Simulation summary

Q: What does HSE give for the barium aluminum oxide BaAl$_{4}$O$_{7}$ (C2/c, No. 15)?
A: The calculated direct gap E$_{g}$^dir is 5.42 eV and the calculated E$_{g}$^SOC is 5.42 eV.

Q: What does HSE give for TlSbTe$_{2}$ (R-3m, No. 166)?
A: The calculated direct gap E$_{g}$^dir is 0.32 eV and the calculated E$_{g}$^SOC is 0.00 eV.

Q: What does HSE give for TiFeRuSn intermetallic (F-43m, No. 216)?
A: The calculated direct gap E$_{g}$^dir is 0.34 eV and the calculated E$_{g}$^SOC is 0.07 eV.

Q: What does HSE give for CoB$_{2}$O$_{4}$ (C2/c, No. 15)?
A: The calculated direct gap E$_{g}$^dir is 4.28 eV.

Task: estimate the r2SCAN+rVV10 result for La$_{3}$SI$_{7}$ (P3m1, No. 156).
Answer: calculated direct gap E$_{g}$^dir 3.07 eV and calculated E$_{g}$^SOC 2.80 eV

Q: What does GW (G0W0@r2SCAN) give for Sr6HfO8 (Fm-3m)?
A: The calculated direct gap E$_{g}$^dir is 5.79 eV, the VBM quasiparticle weight Z is 0.77, the quasiparticle weight at the conduction band minimum is 0.85, the calculated E$_{g}$^SOC is 5.77 eV and the calculated direct gap E$_{g}$,dir with spin-orbit coupling included is 5.77 eV.

Q: What does HSE give for Cs2NaAcI6 (Fm-3m)?
A: The calculated direct gap E$_{g}$^dir is 4.65 eV, the calculated E$_{g}$^SOC is 4.39 eV and the calculated direct gap E$_{g}$,dir with spin-orbit coupling included is 4.39 eV.

Q: What does HSE give for the actinium cobalt oxide Ac$_{3}$CoO$_{6}$ (Cmc2$_{1}$, No. 36)?
A: The calculated direct gap E$_{g}$^dir is 3.24 eV and the calculated E$_{g}$^SOC is 3.19 eV.

Task: estimate the HSE result for the thallium thorium tin sulfide Tl$_{2}$ThSnS$_{4}$ (P2/m, No. 10).
Answer: calculated direct gap E$_{g}$^dir 1.71 eV, calculated E$_{g}$^SOC 1.21 eV and calculated direct gap E$_{g}$,dir with spin-orbit coupling included 1.55 eV

Q: What does HSE give for the chromium tantalum oxide CrTaO$_{4}$ (P2/c, No. 13)?
A: The calculated direct gap E$_{g}$^dir is 4.13 eV and the calculated E$_{g}$^SOC is 3.94 eV.
Measurements on CrTaO4 (alloy, P42/mnm) find a band gap of 2.82 eV (UV-vis diffuse reflectance).

Q: What does r2SCAN+rVV10 give for Ge$_{2}$WSe$_{7}$ (C2, No. 5)?
A: The calculated direct gap E$_{g}$^dir is 0.90 eV.

Task: estimate the GW (G0W0@r2SCAN) result for α-Mg$_{2}$V$_{2}$O$_{7}$.
Answer: calculated direct gap E$_{g}$^dir 5.70 eV, VBM quasiparticle weight Z 0.75 and quasiparticle weight at the conduction band minimum 0.74

Task: estimate the HSE result for C10H12Br2CuN4O2 (P-1).
Answer: calculated direct gap E$_{g}$^dir 2.70 eV

Q: What does r2SCAN+rVV10 give for KTcBrCl$_{6}$ (C2, No. 5)?
A: The calculated direct gap E$_{g}$^dir is 1.77 eV.

Task: estimate the GW (G0W0@r2SCAN) result for MgZnTeSe (R3m, No. 160).
Answer: calculated direct gap E$_{g}$^dir 3.09 eV, VBM quasiparticle weight Z 0.79, quasiparticle weight at the conduction band minimum 0.81, calculated E$_{g}$^SOC 2.83 eV and calculated direct gap E$_{g}$,dir with spin-orbit coupling included 2.83 eV

Q: What does HSE give for Pt2IrTeSe5 (Pm)?
A: The calculated direct gap E$_{g}$^dir is 0.99 eV.

Task: estimate the HSE result for C$_{8}$H$_{12}$N$_{2}$O$_{3}$ (P2$_{1}$, No. 4).
Answer: calculated direct gap E$_{g}$^dir 6.15 eV and calculated E$_{g}$^SOC 6.10 eV

Q: What does HSE give for C$_{14}$H$_{21}$NO$_{4}$ (P-1, No. 2)?
A: The calculated direct gap E$_{g}$^dir is 3.63 eV and the calculated E$_{g}$^SOC is 3.59 eV.

Q: What does r²SCAN give for the lithium titanium sulfide Li$_{7}$Ti$_{2}$S$_{6}$ (R-3, No. 148)?
A: The calculated direct gap E$_{g}$^dir is 0.37 eV.

Task: estimate the HSE result for Cs$_{2}$CdGeTe$_{4}$ (C2, No. 5).
Answer: calculated direct gap E$_{g}$^dir 1.77 eV and calculated E$_{g}$^SOC 1.36 eV

Task: estimate the HSE result for the magnesium zinc tungsten oxide Mg$_{2}$ZnWO$_{6}$ (R3, No. 146).
Answer: calculated direct gap E$_{g}$^dir 4.65 eV, calculated E$_{g}$^SOC 4.49 eV and calculated direct gap E$_{g}$,dir with spin-orbit coupling included 4.57 eV

Q: What does HSE give for the cesium rhodium hydride Cs$_{3}$RhH$_{6}$ (Fm-3m, No. 225)?
A: The calculated direct gap E$_{g}$^dir is 4.29 eV, the calculated E$_{g}$^SOC is 4.16 eV and the calculated direct gap E$_{g}$,dir with spin-orbit coupling included is 4.16 eV.

Task: estimate the r2SCAN+rVV10 result for the cesium rubidium gold hydride Cs$_{3}$RbAu$_{2}$H$_{6}$ (P-3m1, No. 164).
Answer: calculated direct gap E$_{g}$^dir 2.59 eV and calculated E$_{g}$^SOC 2.16 eV

Task: estimate the HSE result for C8H6BrNS2 (P2_1).
Answer: calculated direct gap E$_{g}$^dir 4.02 eV and calculated E$_{g}$^SOC 3.75 eV